## LaMg2Pd2Sn2 [R-3m]
r²SCAN results
ε2^inter(3 eV): 9.9
ε2^inter(5 eV): 7.6

## rhombohedral KNbO3 [R3m], Zn substituting for Nb, 1 in 7
LDA results
remark: doubtful: it includes the strain energy of another functional's geometry
energy of substitution: 10.10 eV

## CaBiBF10 [#14]
r²SCAN results
mean atoms-in-molecules (AIM) basin volume for Ca: 11.5 Å³
mean atoms-in-molecules (AIM) basin volume for Bi: 11.6 Å³
mean atoms-in-molecules (AIM) basin volume for B: 1.0 Å³
mean atoms-in-molecules (AIM) basin volume for F: 15.0 Å³

## melilite-type MgBa2Ge2O7
r²SCAN results
computed energy gap: 4.41 eV

## BiFeO3 [R-3c]
r²SCAN results
AFM ordering temperature (TN): 609 K
mean-field ordering temperature: 826 K
Curie–Weiss temperature: -806 K
energy width of the spin-wave spectrum: 94 meV
spin-wave velocity vsw (maximum): 33 km/s
experimental value: BiFeO3 (R3c): Néel temperature 643 K (bulk form); BiFeO3 (R3c): highest magnon energy 72.5 meV (at 5 K, by inelastic neutron scattering, on co-aligned single crystals)

## ZnRhLa2 [#10]
r²SCAN results
average interband dielectric loss factor ε″ over the 800–2500 nm band: 33

## BiYSr2O6 [#14], for T = 300 K
r²SCAN results
size of cubic forces relative to harmonic forces in per cent for classical thermal motion: 16
% of heat-carrying phonon scattering from 4ph processes: 11
percent of lattice heat conduction due to interband phonon tunneling: 11

## GaZn6Ag5 [#71]
r²SCAN results
CIE L*: 89
a*: -1
colour coordinate b*: 1
C*ab: 1

## Mg4Te3S [#31], Te on the S site
r2SCAN+rVV10 with HSE06 band edges results
trap level Et − Ev (+1/0): 0.14 eV
trap depth Ec − Et (+1/0): 3.20 eV

## Ga0.6875In0.3125N–Ga0.25Al0.75N heterointerface grown on In0.0625Ga0.9375N(0001)
HSE06 with spin–orbit coupling results
remark: this method failed a lab check: barrier for holes
valence band offset (first layer relative to the second layer): 0.729 eV

## bixbyite indium(III) oxide, F interstitial defect neighboring Mo on the In site
HSE06 results
trap level Et − Ev (+1/0): 2.56 eV
trap depth Ec − Et (+1/0): 0.05 eV

## SnZn4Au2 [#136]
r²SCAN results
N(EF) with SOC: 0.33 per eV per atom